DFT results

At the r2SCAN level, VW6Mo (Cmmm) shows a width of hyperbolic range of 0.00 eV and a mean interband ε2 from 800 to 2500 nm of 29.

According to r2SCAN+rVV10, amorphous As28Se72 (remark: a learned potential made the glass) has a density of 4.329 g/cm³, a Young's modulus of 13.703 GPa, a mean coordination of 2.283, a mean bond length of 2.408 Å and a formation energy of 0.003 eV/atom.

At the Boltzmann equation in the hybrid HSE06, with O's mass set to 300 level, AlGeO3 (P-31m) (temperature: 300, mass of: O, mass: 300.0) shows a share of the lattice thermal conductivity that is tunnelling between modes at 300 K by the Boltzmann equation in HSE06, with one element's mass changed of 1.57 %, a share of the heat-carrying phonons' scattering that is by four-phonon collisions at 300 K by the Boltzmann equation in HSE06, with one element's mass changed of 2.7 %, a free path beyond which half of the heat is carried at 300 K by the Boltzmann equation in HSE06, with one element's mass changed of 172.8 nm, a lattice thermal conductivity along a at 300 K by the Boltzmann equation in HSE06, with one element's mass changed of 19.36 W/(m K), a lattice thermal conductivity along b at 300 K by the Boltzmann equation in HSE06, with one element's mass changed of 19.36 W/(m K) and a lattice thermal conductivity along c at 300 K by the Boltzmann equation in HSE06, with one element's mass changed of 13.42 W/(m K).

According to HSE06, Sc6CuTeSe (P-62c) has a density of states within about 0.4 eV of the Fermi level of 0.700 states/eV per atom.

According to r2SCAN+rVV10, Na2CaZrSe4 (P2/m) has an energy above hull of 26 meV/atom, a cohesive energy of 4.37 eV/atom and a density of 4.23 g/cm³.

According to PET-OMat-S (machine-learned potential), Ga5PAsSb3 (R3m) (+1.5% uniaxial strain along [11-20]) has a lowest optical phonon at the zone centre (negative if imaginary) of 34.16 cm⁻¹.

According to r2SCAN+rVV10, Ce2SBr2 (R-3m) has a states at the Fermi level of 0.54 per eV per atom.

At the HSE06 level, Rb2TcF6 (P-3m1) shows a calculated band gap of 4.46 eV.

At the r2SCAN+rVV10 level, Si(100) (Fd-3m) on top of BiOF(001) (P4/nmm) shows a shortest distance across of 1.83 Å and an interface dipole of 1.79 eV.

According to r2SCAN, HfZr3C2Se2 (P3m1) has an interband ε2 (0.5 eV) of 39, an interband ε2 (0.75 eV) of 33, an interband ε2 (1 eV) of 33, an interband ε2 (1.25 eV) of 28, an interband ε2 (1.5 eV) of 22 and an interband ε2 (2 eV) of 11.

According to r2SCAN+U+rVV10, K2Cu2MnBr6 (C2/m) has a formation energy of -1.14 eV/atom.

According to HSE06, the vacancy–Cl complex (VZn–ClTe) in zincblende zinc telluride has a binding energy (positive if they attract) (Cl_Te(+1) + v_Zn(0) → Cl_Te–v_Zn(+1)) of 0.71 eV, a binding energy (positive if they attract) (Cl_Te(+1) + v_Zn(-1) → Cl_Te–v_Zn(0)) of 0.93 eV and a binding energy (positive if they attract) (Cl_Te(+1) + v_Zn(-2) → Cl_Te–v_Zn(-1)) of 1.19 eV.

At the r2SCAN+rVV10 level, FrOsCl6 (C2/c) shows a formation energy of -1.18 eV/atom.

According to r2SCAN+U, Mn6SbO12 (R-3) has a mean Bader basin volume (Mn) of 8.1 Å³, a mean Bader basin volume (Sb) of 8.9 Å³ and a mean Bader basin volume (O) of 11.9 Å³.

According to r2SCAN, Ca2Rh2Zn3 (C2/m) has an absorption of a small sphere in water (400 to 700 nm) of 23 μm²/μm³ and an absorption of a small sphere in water (700 to 1350 nm) of 7.0 μm²/μm³.

At the r2SCAN level, Ba2Pt6SiP (R-3m) shows a bulk modulus of 131 GPa.

At the r2SCAN+rVV10 level, K4CuAgAs2 (C2/m) (temp. 300 K) shows a frequency below which heat is carried in 100 nm grains (50%) of 42 cm-1 and a frequency below which heat is carried in 100 nm grains (90%) of 111 cm-1.

At the r2SCAN level, L12 PaIr3 shows a states at Fermi level with spin-orbit coupling of 0.41 per eV per atom.

At the r2SCAN+rVV10 level, KPb2I5 (I4/mcm) shows a calculated least direct gap of 2.21 eV and a calculated band gap with spin-orbit coupling of 1.77 eV.

At the r2SCAN level, HfAgAu6 (C2/m) shows a resistivity times mean free path along worst axis of 17.8 ×10⁻¹⁶ Ω m².

According to r2SCAN+D3(BJ), RhSn2 (I4/mcm) (under biaxial strain of -1% in the (001) plane) has a volume of 19.2 Å³/atom. As measured, unstrained RhSn2 (I4/mcm) has a volume of 19.37 Å³/atom (diffraction).

At the HSE06 level, CsHgGa2Br8 (R-3) shows a calculated least direct gap of 1.05 eV and a calculated band gap with spin-orbit coupling of 0.93 eV.

According to PBEsol, ordered Mg0.5Zn0.5Pd (P4/mmm) has a lowest optical phonon at the zone centre (negative if imaginary) of 108.2 cm⁻¹, a resistivity from phonons at 300 K (in the basal plane) of 4.703 μΩ cm, a resistivity from phonons at 300 K (along c) of 2.899 μΩ cm, an electron-phonon coupling constant λ of 0.151 and an electrons' mean free path at 300 K of 33.23 nm.

At the r2SCAN level, Ba2GeO4 (barium orthogermanate) (P21/c) shows a highest polar longitudinal frequency of 798 cm-1.

According to PBEsol, ordered Cd0.8Hg0.2S0.8Se0.2 (Cm) has a bulk modulus of 59 GPa.

At the r2SCAN level, La2AuP2O (C2/m) shows a field gradient Vzz (O) of 0.40 ×10²¹ V/m², a field gradient's asymmetry (O) of 0.45, a quadrupole coupling size (O) of 0.251 MHz and a highest NQR line (O) of 0.072 MHz.

According to PBEsol, Ru3CuAl4 (Pmmm) has a phonon-limited resistivity at 300 K of 6.3 μΩ cm.

According to MGGAC, wurtzite magnesium selenide (P63mc) (+0.75% [1-100] uniaxial strain) has a calculated band gap of 4.29 eV. When unstrained MgSe (zinc blende, F-43m) is measured, the band gap is 4.05 eV (300 K).

At the r2SCAN+rVV10 level, Cs2PuAs2O6 (C2/m) shows a calculated band gap of 1.14 eV.

According to r2SCAN, CuAu6Zn3 (P21/m) has a resistivity times mean free path along worst axis of 14.1 ×10⁻¹⁶ Ω m².

At the r2SCAN+U level, AlTi2VO6 (P1) shows an energy above hull of 37 meV/atom and a density of 4.48 g/cm³.

At the r2SCAN+rVV10 with HSE06 band edges level, a vacant H site (VH) in Cd(CH4N2S)2(SCN)2·2H2O (P-1) (2i site at (0.07, 0.38, 0.34)) (remark: further charges may be stable) shows a zero phonon line (electron capture at charge 0) of 3.27 eV, a relaxation energy (electron capture at charge 0) of 1.36 eV, a mean phonon energy (electron capture at charge 0) of 97 meV, an emission peak if radiative (electron capture at charge 0) of 1.91 eV and an emission width at 300 K (electron capture at charge 0) of 0.88 eV.